Simulation summary

compound  symmetry  system  functional  remark  result  experimental value
Ni<sub>3</sub>Pt  P6<sub>3</sub>/mmc  -  PBEsol+DMFT  -  long-time d-shell moment in the paramagnet (maximum over sites) 0.334 μ_B; largest instantaneous d-electron local moment 1.056 μ_B; effective mass enhancement 2.010  -
β-Si<sub>3</sub>N<sub>4</sub>/Si(111) interface with interstitial Fe  -  1.95·10¹⁴ at./cm²  r²SCAN  another sort of site lies lower; an idealized interface; this method failed its lab check  impurity energy at the interface relative to the Si interior -0.29 eV; dopant-induced potential step at the Si<sub>3</sub>N<sub>4</sub>/Si interface (positive when Si<sub>3</sub>N<sub>4</sub> bands rise relative to Si) 0.24 eV  -
Bi<sub>14</sub>O<sub>20</sub>(SO<sub>4</sub>)  Cm  -  HSE06  -  cell volume per atom 17.1 Å³ per atom  -
KEuPS<sub>4</sub>  Pnma  -  r2SCAN+rVV10  -  magnitude of the Eu quadrupole coupling constant 185 MHz; highest nuclear quadrupole resonance frequency of europium 53.7 MHz; electric field gradient (EFG) V<sub>zz</sub> at phosphorus nuclei 0.92 ×10²¹ V/m²; P quadrupolar asymmetry parameter η<sub>Q</sub> 0.56  -
ScZr<sub>4</sub>Ti<sub>3</sub>Fe<sub>16</sub>  P3m1  -  r²SCAN  -  bulk modulus 138 GPa  -
VWAuPt  Pmmm  lattice parameters set to VWRhPt values  PET-OMat-S (machine-learned potential)  -  wavenumber of the lowest-lying optical phonon at the Brillouin zone centre (negative if imaginary) 92.20 cm^-1  -
LiNiGeO<sub>4</sub>  Imma  -  r2SCAN+U  -  m<sub>e</sub>* along b 1.6 m_0; electron mass parallel to the a-axis 2.7 m_0; effective electron mass in the c direction 2.9 m_0  -
crystalline ScWN2 on amorphous ZrO2 with 4.5 O/nm² between them  -  -  r2SCAN with HSE06 band edges  a learned potential made the glass; doubtful  hole barrier height 3.364 eV  -
EuZn2Ge2  I4/mmm  -  r²SCAN  -  ε″ (interband, 3 eV) 22; ε″ (interband, 5 eV) 8.3  -
RbLi2As  Pmmn  -  r2SCAN + SOC  -  valence-band spin splitting 0.00 meV; spin-splitting parameter α of the valence band 0.00 eV Å; conduction band spin-splitting energy 0.00 meV; spin-splitting parameter α of the conduction band 0.00 eV Å  -
Sr<sub>3</sub>Pd<sub>2</sub>Ge<sub>3</sub>  Cmcm  -  r²SCAN  -  real part of the dielectric constant at a wavelength of 633 nm -1.9; imaginary part of the dielectric constant at a wavelength of 633 nm 11  -
PaBr<sub>3</sub>  P-1  -  r2SCAN+rVV10  -  convex hull distance ΔE<sub>hull</sub> 84 meV per atom; crystal binding energy relative to isolated atoms 4.38 eV atom⁻¹; D<sub>calc</sub> 5.74 g/cm^3; SOC-corrected formation energy -1.538 eV atom⁻¹  -
Zr2AlSb3  P-4m2  -  r²SCAN  -  unscreened intraband plasma energy 3.75 eV; smallest principal Drude plasma energy ħω_p 1.58 eV; lowest plasmon frequency 16.88 eV; solar absorptance of an opaque sample 52 %; daylight transmittance of a 10 nm film 26 %; hyperbolic bandwidth 0.00 eV  -
a-Ti<sub>0.6</sub>Sc<sub>0.4</sub>O<sub>1.8</sub>/1L WS<sub>2</sub> interface  -  -  r²SCAN  a learned potential made the glass; this method failed its lab check  mass density of the insulator 3.397 g/cm^3; optical dielectric constant of the insulator 4.338  -
CaHf2Pt2  I4/mmm  -  r²SCAN  -  electric field gradient (EFG) V<sub>zz</sub> at calcium nuclei 1.44 ×10²¹ V/m²; Ca quadrupolar asymmetry parameter η<sub>Q</sub> 0.00; magnitude of the Ca quadrupole coupling constant 1.42 MHz; highest nuclear quadrupole resonance frequency of calcium 0.304 MHz; Hf quadrupolar asymmetry parameter η<sub>Q</sub> 0.00  -
Nb<sub>3</sub>VSe<sub>8</sub>  R-3m  -  r2SCAN+rVV10  -  bulk modulus 38 GPa  -
Zn<sub>3</sub>WN<sub>4</sub>  Pmn2<sub>1</sub>  -  r²SCAN  -  calculated energy band gap 2.99 eV  band gap = 4.0 eV (powder, diffuse reflectance)
YZrZn2  Fm-3m  (110) surface, 9.6 Å film  PBEsol  -  surface energy γ 1.40 J m-2  -
NaAlP<sub>2</sub>S<sub>6</sub>  Fdd2  -  r²SCAN  -  shear modulus 13 GPa; Young's modulus (Y) 34 GPa  -
Tl<sub>3</sub>MgIn<sub>3</sub>Br<sub>8</sub>  R-3m  -  r2SCAN+rVV10  -  convex hull distance ΔE<sub>hull</sub> 73 meV per atom; crystal binding energy relative to isolated atoms 2.86 eV atom⁻¹; D<sub>calc</sub> 4.88 g/cm^3; SOC-corrected formation energy -0.914 eV atom⁻¹  -
Sc<sub>6</sub>GeAs<sub>5</sub>  C2/m  -  r²SCAN  -  wavelength at the reflectance minimum 620 nm; dip reflectance 37 %  -
K<sub>2</sub>MnHf<sub>2</sub>Te<sub>6</sub>  C2/m  -  r2SCAN+rVV10 shifted to the HSE06 gap  -  calculated onset energy in excess of the band gap E<sub>g</sub> 0.29 eV; photon energy hν at the 10 per micron onset of direct absorption 1.68 eV; direct optical absorption coefficient α at λ = 589 nm 20 per μm; ideal solar conversion efficiency of a 0.5 micron thick PV cell without phonon-assisted absorption 26.4 %  -
orthorhombic lead magnesium tungstate  -  -  r²SCAN  -  ⟨q<sub>Bader</sub>⟩(Pb) 1.43 e; ⟨q<sub>Bader</sub>⟩(Mg) 1.77 e; ⟨q<sub>Bader</sub>⟩(W) 3.10 e; ⟨q<sub>Bader</sub>⟩(O) -1.29 e  -
WAlO<sub>4</sub>  Pmmm  -  optPBE-vdW  doubtful: it includes the strain energy of another functional's geometry  energy relative to the P21/c ordering 96.51 meV per atom  -